First-principles data

optB86b-vdW gives Cu2CaS2 (#164) a ρ of 4.52 g/cm³ and a ΔE vs. competing phases of 12 meV per atom. r²SCAN+U+rVV10 predicts that V3TeI4Br3 (P1) has a depth of the monolayer conduction band minimum below the vacuum level of 5.37 eV, a M_tot (monolayer) of 6 μB per formula unit, a monolayer thickness t (top to bottom atomic plane) of 3.40 Å, a d_interlayer (bulk) of 6.51 Å and a minimum interatomic separation between neighbouring layers of 3.92 Å. r2SCAN predicts that Tb-AV-22 (K3TbSi3O10H2) (remark: 4f levels left out) has a calculated smallest direct band-gap energy Eg,dir of 5.46 eV. HSE06 gives CoNi4 (Immm) an average DOS within approximately ±0.2 eV of the Fermi level of 0.313 states/eV per atom, a spin polarization around the Fermi energy of -23.98 % and a highest spin magnetic moment among all atomic sites of 2.234 Bohr magnetons. r²SCAN+rVV10 with HSE06 band edges gives the Ge2Sb2Te5 (0001) (P-3m1)/CdSe (111)A (F-43m) heterojunction a valence-band edge of Ge2Sb2Te5 above that of CdSe of 0.400 eV and a conduction-band edge of Ge2Sb2Te5 above that of CdSe of -0.658 eV. PBE0 gives the C(O)–V(O) pair in monoclinic gallium oxide (remark: C_O–v_O(+6) may not be converged; the host may rearrange around C_O–v_O(+4); the host may rearrange around C_O–v_O(+6)) a (+6/+4) thermodynamic transition level above the valence band edge of 2.03 eV. r2SCAN predicts that Cd4Li3RbF12 (#204) has an asymmetry parameter of the electric field gradient at Cd of 0.00, an electric field gradient Vzz at F of 6.34 ×10²¹ V/m² and an asymmetry parameter of the electric field gradient at F of 0.70. HSEsol predicts that C10H14N4NiO10 (#2) (remark: doubtful) has a direction-averaged hole mass mh (harmonic mean) of 3.707 m_e. PBEsol+DMFT gives CrWZrC (#187) a calculated VBM–CBM gap of 0.0 eV. a dielectric-dependent hybrid + SOC predicts that the interface of Ba0.5Ca0.5Zr0.75Ti0.25O3 with La0.5Y0.5LuO3 (substrate: PrScO3(001)) (remark: this method failed a lab check: barrier for electrons) has a conduction-band edge of La0.5Y0.5LuO3 above that of Ba0.5Ca0.5Zr0.75Ti0.25O3 of 2.457 eV. rVV10 predicts that SrGe2Br6 (C2/m) has a V/N of 32 Å³ per atom. r2SCAN predicts that PdPtTiY (#216) (lattice fixed to that of YScPtPd) has a nearest-neighbor distance averaged over all atoms of 2.939 Å and an average nearest-neighbor distance at the 8-coordinate Ti site of 2.939 Å. r2SCAN predicts that PdBi2SrO6 (#146) has an in-plane (ab) electron effective mass of 1.2 m_e and a me* along c of 1.8 m_e. r2SCAN predicts that KInGe (P4/nmm) has an unscreened free-carrier plasma energy ħω_p of 3.05 eV, a lowest of the three principal unscreened plasma energies of 0.34 eV, a lowest volume plasmon energy Ep of 10.86 eV, a solar absorptance αs (opaque) of 55 %, a visible light transmission (VLT) through a 10 nm film of 27 % and a hyperbolic window width of 0.48 eV. r2SCAN predicts that Pt8MnLa3 (#160) has a resistivity × MFP, worst axis of 25.4 ×10⁻¹⁶ Ω m² and a spin polarization of the current of 8 %. r²SCAN+rVV10 gives Zr6C2O (P42/mnm) a calculated VBM–CBM gap of 0.0 eV. phonons at Γ and the response to a field (r²SCAN) gives ScSbTe3 (#160) (temperature: 300, bands: hse06, carriers: holes, doping: 19) an εs (AMSET input) of 44.8 and an effective polar phonon frequency in energy units of 16 meV. r²SCAN+U+rVV10 predicts that TiSrRbCl6 (#9) has a me*[100] of 5.8 m_e and an electron effective mass along b of 32 m_e. r2SCAN gives rocksalt gallium telluride (-2% uniaxial strain parallel to [111]) a V/N of 25 Å³ per atom. In the lab, unstrained GaTe (C2/m) shows a volume of 29.94 Å³/atom (diffraction). r²SCAN+rVV10 gives melt-quenched amorphous zinc gallium tin oxide (Ga/(Zn+Ga+Sn) = 0.3, Sn/(Zn+Ga+Sn) = 0.3) (remark: a learned potential made the glass; this method failed its lab check; its conductivities tend to be low) a κAF(300 K) of 0.806 W m-1 K-1 and a thermal diffusivity at room temperature of 0.311 mm²/s. r2SCAN predicts that Sc2CuSi2 (C2/m) has a plasma frequency of 2.76 eV, a root-mean-square Fermi velocity of 2.98 ×10⁵ m/s, a λ × ρ0 of 22.4 ×10⁻¹⁶ Ω m², a plasma frequency along the direction where it is lowest of 2.41 eV, a largest principal value of ωp of 3.21 eV and a ρ0λ along the best axis of 17.2 ×10⁻¹⁶ Ω m². r²SCAN+rVV10 gives PuBe2RbCl8 (#148) an in-plane (ab) electron effective mass of 24 m_e. HSE06 gives WTi4O11 (#12) a calculated VBM–CBM gap of 3.2 eV. r²SCAN + SOC gives La6IrCl11 (C2/m) a SOC-induced valence-band spin splitting of 0.00 meV, a k-linear spin-splitting coefficient of the valence band of 0.00 eV Å, an energy separation of the spin-split conduction bands of 0.00 meV and a spin-splitting strength α in the conduction band of 0.00 eV Å.